DFT-PBEsol gives radium strontium bromide (RaSrBr<sub>4</sub>) (R-3m, no. 166) (+3% biaxial strain in the (0001) plane, other dimensions held) (remark: without LO-TO splitting) a top zone-centre optical mode of 109 cm^-1. r2SCAN with HSE06 band edges gives the point defect La<sub>Ca</sub> in calcium titanium oxide (Ca<sub>2</sub>TiO<sub>4</sub>) (Pnma, no. 62) (site 4c at 0.22 0.25 0.49) (remark: further charges may be stable) a number of unpaired electrons (q = +1) of 0.00 and a number of unpaired electrons (q = 0) of 1. DFT-r2SCAN gives LiYAuAl (F-43m) an electron effective mass of 0.53 m_e. DFT-r2SCAN gives YPd<sub>4</sub>In<sub>2</sub>Al intermetallic (R-3m, no. 166) a partial DOS of Y 4d states at E<sub>F</sub> per eV and Y atom of 0.60, a partial DOS of Pd 4d states at E<sub>F</sub> per eV and Pd atom of 0.21, a partial DOS of In 5s states at E<sub>F</sub> per eV and In atom of 0.080, a partial DOS of In 5p states at E<sub>F</sub> per eV and In atom of 0.43 and a partial DOS of Al 3p states at E<sub>F</sub> per eV and Al atom of 0.22. DFT-r2SCAN gives Hf4In5Al2 (P2/m) a R(450 nm) of 52 %, a R(550 nm) of 55 %, a R(633 nm) of 55 % and a R(650 nm) of 55 %. r2SCAN+U gives MgMn2(PO4)2F2 (P-1) a d(log moment)/d(log volume) of 0.16 and an inverse volume compressibility of 89.2 GPa. DFT-r2SCAN predicts that Fe<sub>4</sub>Co<sub>3</sub> intermetallic (R-3m, no. 166) (remark: metallic, and in good metals electrons carry most of the heat) has a K/G of 1.84, a speed of sound (longitudinal) of 6.37 km/s, a shear sound velocity of 3.58 km/s, a mean acoustic wave velocity of 3.98 km/s, a T<sub>Debye</sub> of 527 K and a lower limit of lattice thermal conductivity of 1.5 W m⁻¹ K⁻¹. DFT-r2SCAN gives LaPd4Al (Cmmm) an interband part of Im ε(ω) at a photon energy of 0.5 eV of 88, an interband part of Im ε(ω) at a photon energy of 0.75 eV of 60, an interband part of Im ε(ω) at a photon energy of 1 eV of 39, an interband part of Im ε(ω) at a photon energy of 1.25 eV of 30, an interband part of Im ε(ω) at a photon energy of 1.5 eV of 25 and an interband part of Im ε(ω) at a photon energy of 2 eV of 18. r2SCAN shifted to the HSE06 gap with spin–orbit coupling predicts that rubidium neptunium sulfide (Rb<sub>5</sub>NpS<sub>6</sub>) (C2/m, no. 12) has a refractive index extrapolated to infinite wavelength of 2.15, a high-frequency dielectric constant ε<sub>∞</sub> of 4.62, a refractive index n (λ = 589 nm) of 2.27, a double refraction at long wavelengths of 0.019, a birefringence at a wavelength of 589 nm of 0.021 and an E<sub>onset</sub> (direct absorption, α = 1/μm) of 1.70 eV. DFT-r2SCAN predicts that RbNa2CuO2 (I4mm) has a VB1–VB2 splitting of 0.00 eV. DFT-r2SCAN predicts that yttrium manganese boride (Y<sub>2</sub>Mn<sub>5</sub>B<sub>4</sub>) (Fmmm, no. 69) has a bare intraband plasma frequency ħω_p of 2.44 eV, a smallest principal value of unscreened ħω_p of 2.26 eV, a lowest plasmon excitation energy of 15.34 eV, a solar-weighted absorptance of an optically thick sample of 50 %, a daylight transmittance of a 10 nm film of 28 % and a hyperbolic bandwidth of 0.00 eV. r2SCAN+rVV10 shifted to the HSE06 gap predicts that sodium strontium cerium sulfide (NaSr<sub>2</sub>CeS<sub>4</sub>) (P2/m, no. 10) has a theoretical absorption onset relative to the band gap of 1.74 eV, an E<sub>onset</sub> (direct absorption, α = 10/μm) of 5.15 eV, an optical absorption coefficient for vertical transitions at a wavelength of 589 nm of 0.00 per μm and a theoretical maximum power conversion efficiency of a 0.5 μm thick solar cell from direct absorption of 2.1 %. r2SCAN+rVV10 gives ML SnS<sub>2</sub> on a Mo(111) electrode (remark: the sheet didn't stay whole) a work of adhesion W<sub>adh</sub> for rigid separation of 8.10 J m-2, an interface distance d of 0.935 Å, a contact work function of 4.13 eV and a shift of the vacuum level caused by the 2D overlayer of 1.79 eV. DFT-r2SCAN predicts that the (100) surface of Pd5Ag3Au4 (Pmm2) has a specific surface energy of 1.39 J m-2. r2SCAN+rVV10 gives Sn<sub>3</sub>Te<sub>2</sub>S (Immm, no. 71) (remark: has imaginary modes; may be too low, without LO-TO splitting) a max. phonon frequency of 186 cm^-1. DFT-r2SCAN predicts that calcium zirconium selenide (CaZrSe<sub>2</sub>) (R-3m, no. 166) has a volumetric mass density of 5.32 g cm⁻³, a signed distance to the hull of all other phases (positive above) of 222 meV/atom, a cohesive energy E<sub>c</sub> of 4.92 eV atom⁻¹ and a DOS at the Fermi level of 0.55 per eV per atom. DFT-r2SCAN gives BaAl<sub>4</sub> intermetallic (I4/mmm, no. 139) a perceptual lightness L* of 83, a CIELAB a* of 0.00, a colour coordinate b* of -3 and a C*<sub>ab</sub> of 3. DFT-HSE06 predicts that strontium rhodium oxide (Sr<sub>2</sub>RhO<sub>3</sub>) (Immm, no. 71) has a theoretical direct gap E<sub>g</sub>^dir of 1.41 eV. r2SCAN with HSE06 band edges gives the point defect Co<sub>Zn</sub> in zinc molybdenum oxide (ZnMo<sub>2</sub>O<sub>7</sub>) (P2<sub>1</sub>, no. 4) a zero-phonon line (ZPL) for electron capture at q = +1 of 2.97 eV, a relaxation energy E<sub>rel</sub> (electron capture, initial charge +1) of 0.79 eV, an average phonon energy for electron capture in charge state +1 of 84 meV, a lower bound on the electron–phonon coupling strength (Huang–Rhys S) for electron capture at defect charge +1 of 9.4, a classical activation energy for non-radiative electron capture by a centre of charge +1 of 1.49 eV and a peak photon energy emitted if electron capture by the +1 charge state is radiative of 2.17 eV. DFT-r2SCAN gives bismuth titanium tantalum oxide (Bi<sub>3</sub>TiTaO<sub>9</sub>) (P2<sub>1</sub>, no. 4) a 44 component of the elastic stiffness tensor in Voigt notation of 49.8 GPa, a 55 component of the elastic stiffness tensor in Voigt notation of 67.9 GPa, a 66 component of the elastic stiffness tensor in Voigt notation of 62.7 GPa, a 15 component of the elastic stiffness tensor in Voigt notation of -3.2 GPa, a 25 component of the elastic stiffness tensor in Voigt notation of -3.3 GPa and a 35 component of the elastic stiffness tensor in Voigt notation of 3.1 GPa. r2SCAN+D3, under hydrostatic pressure gives chalcopyrite copper thiogallate a bulk modulus K of 90 GPa. Experimentally, CuGaS2 (I-42d) has a bulk modulus of 97 GPa. r2SCAN+rVV10 predicts that copper tin antimonide (CuSn<sub>2</sub>Sb<sub>3</sub>) (Cc, no. 9) has a shear modulus of elasticity of 24 GPa and a Young's modulus of elasticity of 62 GPa. DFT-r2SCAN gives Ti<sub>2</sub>CuPdGa<sub>2</sub> intermetallic (P-6m2, no. 187) an average volume per atom of 14.8 Å^3/atom. DFT (LDA) gives silver tin selenide (Ag<sub>4</sub>Sn<sub>3</sub>Se<sub>8</sub>) (R-3m, no. 166) (-2.4% biaxial strain in the (11-20) plane, other dimensions held) an electronic density of states near the Fermi level (within about 0.4 eV) of 0.303 states/eV per atom.